{"formula": "triclinic PdPtHg2Bi2(001) slab", "sg": "P-1", "xc": "RPBE", "remark": "relaxed again to a volume 10% larger than its try's", "adsorption energy of O by RPBE [eV]": 1.34, "adsorption energy of OOH by RPBE [eV]": 4.07, "adsorption energy of O less that of OOH by RPBE [eV]": -2.73}
{"formula": "tetragonal KTaCl2F4", "sg": "P42/mcm", "xc": "r²SCAN shifted to the HSE06 gap", "onset of direct absorption at 1 per μm [eV]": 5.84, "calculated onset above band gap [eV]": 0.09, "onset of direct absorption at 10 per μm [eV]": 5.87, "direct absorption at 589 nm [per μm]": 0.00, "efficiency of an ideal solar cell 0.5 μm thick by direct absorption [%]": 0.0}
{"formula": "rhombohedral ordered Mg0.2Cd0.2Zn0.6S", "sg": "R3m", "case": "under biaxial strain of +2% in the (0001) plane, other dimensions fixed", "xc": "r2SCAN", "mean distance to the nearest neighbour [Å]": 2.394, "shortest distance from Zn to its first shell of neighbours [Å]": 2.349, "longest distance from Zn to its first shell of neighbours [Å]": 2.411}
{"formula": "rhombohedral CsClF6", "sg": "R-3", "case": "(0001)-plane biaxial strain: +0.8%", "xc": "r²SCAN+D3(BJ)-ATM", "lowest optical phonon at the zone centre (negative if imaginary) [cm⁻¹]": 65.53, "mean electronic relative permittivity": 2.428, "long-wavelength refractive index (mean over directions)": 1.558, "birefringence (extraordinary less ordinary index)": 0.018}
{"formula": "glassy germanium-arsenic-tellurium (18 at.% Ge, 30 at.% As and 52 at.% Te)", "xc": "r²SCAN+rVV10", "remark": "a learned potential made the glass; this method failed its lab check; its conductivities tend to be low", "Allen-Feldman thermal conductivity (600 K) [W/(m K)]": 0.129}
{"formula": "monoclinic Na3Ag2Sn4", "sg": "C2/m", "case": "119Sn Mössbauer spectrum", "xc": "r2SCAN", "mean isomer shift against CaSnO3 or SnO2 [mm/s]": 2.09}
{"formula": "Ag2Al2SeS3", "sg": "C2", "xc": "r2SCAN", "remark": "signs depend on the cell's orientation", "ions' part of the Pockels coefficient (r32) [pm/V]": 1.04, "ions' part of the Pockels coefficient (r43) [pm/V]": 0.91, "ions' part of the Pockels coefficient (r12) [pm/V]": -0.96, "ions' part of the Pockels coefficient (r52) [pm/V]": 0.70, "ions' part of the Pockels coefficient (r41) [pm/V]": 0.65, "ions' part of the Pockels coefficient (r61) [pm/V]": -0.76}
{"formula": "tetragonal RhPdZnGa(110) slab", "sg": "P4mm", "case": "film thickness 12.9 Å", "xc": "LDA", "work function [eV]": 5.12}
{"formula": "CO2", "sg": "R-3c", "xc": "LDA", "volume [Å³ per atom]": 12.4, "experiment": "CO2 (Pa-3): volume = 14.82 Å³/atom (150 K, diffraction)"}
{"formula": "tetragonal VNiPd6", "sg": "P4/mmm", "xc": "r2SCAN", "plasma frequency [eV]": 3.40, "rms Fermi velocity [×10⁵ m/s]": 2.61, "resistivity times mean free path [×10⁻¹⁶ Ω m²]": 12.5, "lowest plasma frequency [eV]": 2.66, "highest plasma frequency [eV]": 3.71, "resistivity times mean free path along best axis [×10⁻¹⁶ Ω m²]": 10.7}
{"formula": "trigonal BaZnO2", "sg": "P3121", "case": "substitutional Mn impurity at the Zn site", "xc": "HSE06", "transition level above valence band (+3/+2) [eV]": 0.46, "transition level below conduction band (+3/+2) [eV]": 3.48, "transition level above valence band (+2/+1) [eV]": 0.79, "transition level below conduction band (+2/+1) [eV]": 3.15, "transition level above valence band (+1/0) [eV]": 1.88, "transition level below conduction band (+1/0) [eV]": 2.05}
{"formula": "orthorhombic NbRhB3", "sg": "Cmcm", "xc": "r2SCAN", "shear modulus [GPa]": 178, "Young's modulus [GPa]": 447, "Poisson ratio": 0.25, "density [g/cm³]": 8.05, "hydrostatic bulk modulus [GPa]": 304, "universal anisotropy index": 0.04}
{"formula": "trigonal Sc3PdPt2", "sg": "P-3m1", "xc": "r2SCAN", "wavelength (dip in reflectance) [nm]": 440, "reflectance (dip in reflectance) [%]": 17}
{"formula": "HfTiGe2C4", "sg": "P3m1", "case": "on the lattice of HfTiSi2C4", "xc": "PBEsol", "lowest optical phonon at the zone centre (negative if imaginary) [cm⁻¹]": 17.09}
{"formula": "tetragonal ZrAl2Ge", "sg": "I4/mmm", "xc": "G0W0 from r²SCAN", "lifetime of electrons at 2 eV by G0W0 [fs]": 10.7, "inelastic mean free path of electrons at 2 eV by G0W0 [nm]": 6.5, "inelastic mean free path of electrons at 5 eV by G0W0 [nm]": 1.5, "lifetime of holes at 2 eV by G0W0 [fs]": 11.9, "inelastic mean free path of holes at 2 eV by G0W0 [nm]": 7.3}
{"formula": "trigonal Ca2PbCl6", "sg": "P-31m", "case": "(0001)-plane biaxial strain: +0.75%", "xc": "SOGGA11-X", "calculated band gap [eV]": 6.63}
{"formula": "cubic K6SnI8", "sg": "Fm-3m", "xc": "r²SCAN+rVV10", "bulk modulus [GPa]": 12}
{"formula": "trigonal UBi2O6", "sg": "P-3m1", "xc": "PBEsol", "volume [Å³ per atom]": 13.7}
{"formula": "trigonal La3Tl2Ga", "sg": "P-3m1", "xc": "PBEsol", "volume [Å³ per atom]": 28.7}
{"formula": "triclinic C7H12Cl3CuNO", "sg": "P-1", "xc": "r²SCAN+rVV10", "electrons per atom (filled shells, N 2p)": 3.4, "band centre from the valence band top (filled shells, N 2p) [eV]": -6.77, "electrons per atom (filled shells, H 1s)": 0.6, "band centre from the valence band top (filled shells, H 1s) [eV]": -5.55, "electrons per atom (filled shells, Cu 3d)": 9.3, "band centre from the valence band top (filled shells, Cu 3d) [eV]": -1.86}
{"formula": "rhombohedral RbYS2", "sg": "R-3m", "case": "substitutional P impurity at the S site, Δμ at the growth limit of lowest defect ΔHf", "xc": "r²SCAN+rVV10 with HSE06 band edges", "formation energy with Fermi level in mid gap [eV]": 1.35}
{"formula": "tetragonal La4Ag3Si", "sg": "P4/mmm", "xc": "r2SCAN", "permittivity at 633 nm (ε1)": 0.19, "permittivity at 633 nm (ε2)": 16}
{"formula": "orthorhombic BaAgAu10", "sg": "Pmmm", "xc": "r2SCAN", "mean Bader charge (Ba) [e]": 1.42, "mean Bader charge (Ag) [e]": 0.33, "mean Bader charge (Au) [e]": -0.18}
{"formula": "I41/amd CaCrO4(100) on P-3m1 HfS2(0001)", "xc": "r²SCAN+rVV10", "work of separation [J/m²]": 0.28, "shortest distance across [Å]": 2.96, "interface dipole [eV]": 0.24}